Computed values

Co2Ni4B3 [I4/mcm] by r²SCAN -> elastic shear modulus 124.2 GPa, elastic modulus 324 GPa
CrNbN [P4/nmm] by GGA-PBE -> elastic shear modulus 161 GPa, elastic modulus 406 GPa
AgBeBO3 [P1] by r²SCAN+rVV10 -> elastic shear modulus 39.4 GPa, elastic modulus 104 GPa
1T-Sc2CCl2 [P-3m1, #164] by r²SCAN+rVV10 -> elastic shear modulus 30 GPa, elastic modulus 74 GPa
MoN [P-6m2, #187] by r²SCAN -> elastic shear modulus 186.8 GPa, elastic modulus 480 GPa [experiment: MoN (P63mc): shear modulus = 190 GPa (ultrasonic sound velocities)]
NiV2S4 [C2/m, #12] by GGA-PBE -> elastic shear modulus 58 GPa, elastic modulus 146 GPa
BaInGe [P63/mmc] by r²SCAN -> elastic shear modulus 27 GPa, elastic modulus 66 GPa
Ti3Ru3BeGe2 [P-62m, #189] by r²SCAN -> elastic shear modulus 121 GPa, elastic modulus 303 GPa